Computed values

| Formula | Space group | experimental value | Theory | Result |
|---|---|---|---|---|
| Sc5Co4Si10 | P4/mbm, tetragonal | - | PBEsol | resistivity at 300 K (a) 160 μΩ cm; resistivity at 300 K (c) 34 μΩ cm |
| AlTi4N3 MAX phase | - | resistivity = 200 μΩ cm (ceramic), resistivity = 261 μΩ cm (295 K, research group's compilation) | r2SCAN | resistivity at 300 K (a) 46 μΩ cm; resistivity at 300 K (c) 44 μΩ cm |
| TbPdSn | Pnma, orthorhombic | - | r2SCAN | resistivity at 300 K (a) 50 μΩ cm; resistivity at 300 K (b) 31 μΩ cm; resistivity at 300 K (c) 46 μΩ cm |
| MoCo2B4 | Immm, orthorhombic | - | r2SCAN | resistivity at 300 K (a) 11 μΩ cm; resistivity at 300 K (b) 9.0 μΩ cm; resistivity at 300 K (c) 15 μΩ cm |
| NiAs-type rhodium monotelluride | - | - | r2SCAN | resistivity at 300 K (a) 27 μΩ cm; resistivity at 300 K (c) 21 μΩ cm |
| YIr2Si2 | I4/mmm | - | PBEsol + spin-orbit coupling | resistivity at 300 K (a) 27 μΩ cm; resistivity at 300 K (c) 12 μΩ cm |
| LaMg2Pd | Cmcm, orthorhombic | - | r2SCAN | resistivity at 300 K (a) 27 μΩ cm; resistivity at 300 K (b) 95 μΩ cm; resistivity at 300 K (c) 43 μΩ cm |